Br
Electron affinity: 325 kJ/mol

Rn
Electron affinity: no stable anion

Yb
Electron affinity: no stable anion

Au
Electron affinity: 223 kJ/mol

Kr
Electron affinity: no stable anion